Computed values

PtSi2C2Sn (space group Imm2) by GGA-PBE (remark: doubtful) => density of states within about 0.2 eV of the Fermi level 0.147 states/eV per atom
ordered Ga₀.₂₅Al₀.₇₅N (space group P-4m2) by LDA => mean electron mass 0.37 electron masses
potassium difluorophosphate (space group P-4) by HSE => calculated band gap 7.24 eV
cubic perovskite SrCoO3 (space group Pm-3m) by r2SCAN+U => volume 11.2 Å³ per atom [measured: volume 11.23 Å³/atom (diffraction)]
CsPb₃LaTe₅ (space group R3m) by r2SCAN+rVV10 => net moment 0.00 μB per atom
SbAsTe₂I₂ (space group Cm) by HSE => calculated band gap 1.10 eV
LiAgB₂ (space group R3m) by linear response in r2SCAN => electron-phonon coupling λ in r2SCAN 0.85
BaSiH₂ (space group Pnma) by HSE => calculated least direct gap 0.46 eV